First-principles data

HgLi$_4$ (I4/m) by r2SCAN -> share of sunlight that a flat surface absorbs 20 %, plasmonic quality −ε1/ε2 at 555 nm 2.79, reflectance at 555 nm 82 %, transmittance of daylight through a film 10 nm thick 54 %, contrast of the reflectance between polarisations at 555 nm 0 points, ratio of the second-greatest to the greatest of the three principal plasma energies 0.95
O'3-sodium nickelate by HSE06 -> magnetic moment 0.25 μB per atom
wurtzite aluminum nitride, -2.25% biaxial strain in the (0001) plane by PBEsol -> volume 10.1 Å³ per atom; vs expt.: unstrained AlN (P63mc): volume = 10.43 Å³/atom (diffraction)
lead orthosilicate (C2) by r2SCAN -> volume 20.1 Å³ per atom
GaSb with 35% AlSb, doped with 10^18.5 cm⁻³ Mg, grown at 520 °C with anion share 0.5 by VASP (PBEsol) (remark: in holes, at the solubility limit) -> log10 of the doping limit per cm³ 19.44
Na$_4$O$_3$ (P2/m) by DD-r²SCANH -> excess of the least direct gap over the band gap by DD-r2SCANH 0.02 eV
InO$_6$ScZn$_3$ (R3m), on the lattice of Zn3InAlO6 by PBE -> mean distance to the nearest neighbour 1.968 Å, mean distance from the Sc site to its 5 nearest neighbours 1.985 Å
Cd$_3$V (I4/mmm) by PET-OMat-S (machine-learned potential) (remark: doubtful: it relaxed to a cell whose proportions differ from the given one's by over 8%; without LO-TO splitting) -> highest zone-center phonon 156 cm⁻¹
CaO$_3$TeY$_2$ (P4$_2$/mnm) by r2SCAN -> electron effective mass 1.99 electron masses
lead nickelate (R$\bar{3}$) by r²SCAN+U -> magnetic moment 0.00 μB per atom
Cd$_2$LaPt$_2$ (I4/mmm) by r2SCAN -> highest vibration at Γ, without the longitudinal shift 155 cm⁻¹, lowest optical vibration 63 cm⁻¹, frequency of La in step with its own copies 75 cm⁻¹
MgSe$_2$Tl$_2$ (P$\bar{3}$m1) by r²SCAN+rVV10 -> formation energy -0.81 eV per atom
Li$_2$Sn$_3$Yb$_3$Zn (P$\bar{6}$m2) by r2SCAN -> magnetic moment 0.00 μB per atom
BiLiO$_6$Te$_2$ (Pc) by r2SCAN -> computed band gap 3.32 eV
tetragonal γ-lithium aluminum oxide by r2SCAN -> density 2.63 g/cm³, energy above competing phases 11 meV/atom, cohesive energy 5.67 eV/atom; vs expt.: density = 2.55 g/cm³ (γ)
tetragonal diplatinum silicide, +1.2% biaxial strain in the (110) plane by PBEsol -> computed band gap 0.00 eV